r2SCAN meta-GGA run on pseudowollastonite-type SrSiO3 finished: heat capacity Cv at 50 K = 15.5 J/(mol K), heat capacity Cv at 100 K = 40.5 J/(mol K), heat capacity Cv at 200 K = 70.0 J/(mol K), heat capacity Cv at 298 K = 87.0 J/(mol K), heat capacity Cv at 600 K = 110.5 J/(mol K), heat capacity Cv at 1000 K = 119.0 J/(mol K); vs observed: heat capacity = 20.815 cal/(mol K) (298 K)
r2SCAN meta-GGA run on MnPt7 (space group Fm-3m, no. 225) finished: heat capacity Cv at 50 K = 81.6 J/(mol K), heat capacity Cv at 100 K = 151.2 J/(mol K), heat capacity Cv at 200 K = 184.8 J/(mol K), heat capacity Cv at 298 K = 192.8 J/(mol K), heat capacity Cv at 600 K = 197.6 J/(mol K), heat capacity Cv at 1000 K = 199.2 J/(mol K)
r2SCAN+rVV10 run on BaSrNI (space group R-3m, no. 166) finished: entropy of lattice vibrations at 50 K = 25.6 J/(mol K), entropy of lattice vibrations at 100 K = 66.8 J/(mol K), entropy of lattice vibrations at 200 K = 123.6 J/(mol K), entropy of lattice vibrations at 298 K = 160.8 J/(mol K), entropy of lattice vibrations at 600 K = 228.8 J/(mol K), entropy of lattice vibrations at 1000 K = 279.2 J/(mol K)
r2SCAN meta-GGA run on CoNiSi4 (space group P4/mmm, no. 123) finished: entropy of lattice vibrations at 50 K = 3.0 J/(mol K), entropy of lattice vibrations at 100 K = 19.8 J/(mol K), entropy of lattice vibrations at 200 K = 70.8 J/(mol K), entropy of lattice vibrations at 298 K = 115.8 J/(mol K), entropy of lattice vibrations at 600 K = 210.6 J/(mol K), entropy of lattice vibrations at 1000 K = 285.0 J/(mol K)
r2SCAN meta-GGA run on TaRh2Pd (space group P4/mmm, no. 123) finished: ΔE_hull = 32 meV per atom, cohesive energy of the solid = 6.30 eV/atom, total DOS at the Fermi energy = 0.80 per eV per atom, unrenormalized Sommerfeld coefficient γ0 = 7.60 mJ/(mol K²), density = 13.96 g/cm³, formation energy per atom including spin-orbit coupling = -0.562 eV/atom
PBEsol+DMFT run on Cu6BiSbSe8 (space group Amm2, no. 38), under biaxial strain of +3.6% in the (001) plane (remark: doubtful: differences from other cells or methods may come from unequal k-meshes, smearings or other settings) finished: Sommerfeld coefficient γ = 21.50 mJ/(mol K²)
r2SCAN meta-GGA run on Mn2Co (space group Cmcm, no. 63) finished: ΔE_hull = 63 meV per atom, cohesive energy of the solid = 3.89 eV/atom, total DOS at the Fermi energy = 0.27 per eV per atom, unrenormalized Sommerfeld coefficient γ0 = 1.95 mJ/(mol K²), density = 7.53 g/cm³
r2SCAN+U run on PbNi(SeO3)2 (space group Cmc2_1, no. 36) finished: heat capacity Cv at 50 K = 50 J/(mol K), heat capacity Cv at 100 K = 103 J/(mol K), heat capacity Cv at 200 K = 164 J/(mol K), heat capacity Cv at 298 K = 196 J/(mol K), heat capacity Cv at 600 K = 232 J/(mol K), heat capacity Cv at 1000 K = 243 J/(mol K)
r2SCAN, quasi-harmonic to first order, at constant pressure, with the electrons' part, if any run on B1 BaO finished: Cp(300 K) from r2SCAN = 48.2 J/(mol K); vs observed: heat capacity = 46 J/(mol K) (rock salt, 293 K)
PBEsol+DMFT run on TlIn3Cu2Cl4Br4 (space group Amm2, no. 38) finished: Sommerfeld coefficient γ = 19.66 mJ/(mol K²)
r2SCAN meta-GGA run on Ca6RuGa2 (space group P-62m) finished: ΔE_hull = 98 meV per atom, cohesive energy of the solid = 2.91 eV/atom, total DOS at the Fermi energy = 0.54 per eV per atom, unrenormalized Sommerfeld coefficient γ0 = 11.52 mJ/(mol K²), density = 3.18 g/cm³
r2SCAN meta-GGA run on NbNi4As2 (space group P4_2/mnm, no. 136) finished: ΔE_hull = 24 meV per atom, cohesive energy of the solid = 4.74 eV/atom, total DOS at the Fermi energy = 0.74 per eV per atom, unrenormalized Sommerfeld coefficient γ0 = 12.25 mJ/(mol K²), density = 8.93 g/cm³
r2SCAN meta-GGA run on double perovskite LiLa2OsO6 finished: entropy of lattice vibrations at 50 K = 18 J/(mol K), entropy of lattice vibrations at 100 K = 60 J/(mol K), entropy of lattice vibrations at 200 K = 147 J/(mol K), entropy of lattice vibrations at 298 K = 220 J/(mol K), entropy of lattice vibrations at 600 K = 374 J/(mol K), entropy of lattice vibrations at 1000 K = 496 J/(mol K)
r2SCAN meta-GGA run on Y5Sn4 (space group P6_3/mcm, no. 193) finished: ΔE_hull = 70 meV per atom, cohesive energy of the solid = 4.56 eV/atom, total DOS at the Fermi energy = 0.55 per eV per atom, unrenormalized Sommerfeld coefficient γ0 = 11.70 mJ/(mol K²), density = 6.14 g/cm³, formation energy per atom including spin-orbit coupling = -0.824 eV/atom
r2SCAN, harmonic, at constant volume run on Sc5PS4 (space group Immm, no. 71) finished: Cv (r2SCAN, harmonic, T = 298 K) = 223 J/(mol K)
PBEsol+DMFT run on Co2PtPd (space group Pmmm, no. 47) finished: Sommerfeld coefficient γ = 113.24 mJ/(mol K²)
r2SCAN+rVV10 run on NaCuPuTeSe2 (space group P2_1/m, no. 11) finished: ΔE_hull = 50 meV per atom, cohesive energy of the solid = 3.96 eV/atom, total DOS at the Fermi energy = 0.44 per eV per atom, unrenormalized Sommerfeld coefficient γ0 = 6.30 mJ/(mol K²), density = 6.62 g/cm³, formation energy per atom including spin-orbit coupling = -1.154 eV/atom
r2SCAN meta-GGA run on Ba3Bi2InO9 (space group P-3m1, no. 164) finished: ΔE_hull = 0.0 meV per atom, cohesive energy of the solid = 4.67 eV/atom, total DOS at the Fermi energy = 0.06 per eV per atom, unrenormalized Sommerfeld coefficient γ0 = 2.0 mJ/(mol K²), density = 7.70 g/cm³, formation energy per atom including spin-orbit coupling = -2.026 eV/atom
PBEsol+DMFT run on Co5PtCu (space group I4mm, no. 107) finished: Sommerfeld coefficient γ = 121.45 mJ/(mol K²)
r2SCAN meta-GGA run on NiPt2Cu2 (space group C2/m, no. 12) finished: ΔE_hull = 47 meV per atom, cohesive energy of the solid = 4.87 eV/atom, total DOS at the Fermi energy = 0.62 per eV per atom, unrenormalized Sommerfeld coefficient γ0 = 7.25 mJ/(mol K²), density = 14.7 g/cm³, formation energy per atom including spin-orbit coupling = -0.101 eV/atom
r2SCAN meta-GGA run on USbN (space group P4/nmm, no. 129) finished: ΔE_hull = 65 meV per atom, cohesive energy of the solid = 5.44 eV/atom, total DOS at the Fermi energy = 0.74 per eV per atom, unrenormalized Sommerfeld coefficient γ0 = 5.22 mJ/(mol K²), density = 10.59 g/cm³, formation energy per atom including spin-orbit coupling = -1.222 eV/atom
r2SCAN+rVV10 run on Sr8PtBi5 (space group I-4, no. 82) finished: ΔE_hull = 66 meV per atom, cohesive energy of the solid = 3.49 eV/atom, total DOS at the Fermi energy = 0.59 per eV per atom, unrenormalized Sommerfeld coefficient γ0 = 19.5 mJ/(mol K²), density = 6.49 g/cm³, formation energy per atom including spin-orbit coupling = -1.022 eV/atom
PBEsol+DMFT run on (100)-oriented YFe4Si2 surface (space group P4_2/mnm, no. 136), d_slab = 7.0 Å finished: Sommerfeld coefficient γ = 105.77 mJ/(mol K²)
r2SCAN meta-GGA run on W5RuIr4 (space group P4/mmm, no. 123) finished: ΔE_hull = 44 meV per atom, cohesive energy of the solid = 7.68 eV/atom, total DOS at the Fermi energy = 0.51 per eV per atom, unrenormalized Sommerfeld coefficient γ0 = 12.0 mJ/(mol K²), density = 20 g/cm³, formation energy per atom including spin-orbit coupling = -0.208 eV/atom
r2SCAN+rVV10 run on NiSe2 (space group P-3m1, no. 164) finished: ΔE_hull = 5 meV per atom, cohesive energy of the solid = 3.78 eV/atom, total DOS at the Fermi energy = 0.43 per eV per atom, unrenormalized Sommerfeld coefficient γ0 = 3.03 mJ/(mol K²), density = 6.65 g/cm³; vs observed: NiSe2 (Pa-3): Sommerfeld coefficient = 8.49 mJ/(mol K²) (by heat capacity), density = 6.7948 g/cm³ (300 K)
r2SCAN meta-GGA run on Nb2FeAl3 (space group P6_3/mmc, no. 194) finished: ΔE_hull = 0.0 meV per atom, cohesive energy of the solid = 5.13 eV/atom, total DOS at the Fermi energy = 0.34 per eV per atom, unrenormalized Sommerfeld coefficient γ0 = 4.80 mJ/(mol K²), density = 5.91 g/cm³
a learned potential, harmonic, on a structure that the potential relaxed and DFT didn't run on LaAu3In2 (space group P6_3/mmc, no. 194) finished: edge ratio ν_high/ν_low of the lowest-lying vibrational band gap predicted by an ML potential (1 for a gapless spectrum) = 1, ZPE (MLIP) = 16.4 meV per atom, harmonic lattice entropy at 298 K from ML force field phonons = 295.8 J/(mol K)
PBEsol+DMFT run on V3S2Se3Te (space group Cm) finished: Sommerfeld coefficient γ = 45.315 mJ/(mol K²)
PBEsol+DMFT run on Co4Ni (space group C2/m, no. 12) finished: Sommerfeld coefficient γ = 65.90 mJ/(mol K²)
r2SCAN+rVV10 run on LaYSe3 (space group Pnma, no. 62) finished: entropy of lattice vibrations at 50 K = 22.0 J/(mol K), entropy of lattice vibrations at 100 K = 71.5 J/(mol K), entropy of lattice vibrations at 200 K = 145.0 J/(mol K), entropy of lattice vibrations at 298 K = 192.0 J/(mol K), entropy of lattice vibrations at 600 K = 277.5 J/(mol K), entropy of lattice vibrations at 1000 K = 341.0 J/(mol K)
r2SCAN meta-GGA run on SrCu2GeSe4 (space group Ama2, no. 40) finished: entropy of lattice vibrations at 50 K = 44.8 J/(mol K), entropy of lattice vibrations at 100 K = 122.4 J/(mol K), entropy of lattice vibrations at 200 K = 237.6 J/(mol K), entropy of lattice vibrations at 298 K = 312.0 J/(mol K), entropy of lattice vibrations at 600 K = 448.0 J/(mol K), entropy of lattice vibrations at 1000 K = 548.8 J/(mol K)
r2SCAN+rVV10 run on SrC18 (space group P-62m, no. 189) finished: ΔE_hull = 5 meV per atom, cohesive energy of the solid = 7.44 eV/atom, total DOS at the Fermi energy = 0.12 per eV per atom, unrenormalized Sommerfeld coefficient γ0 = 5.5 mJ/(mol K²), density = 2.74 g/cm³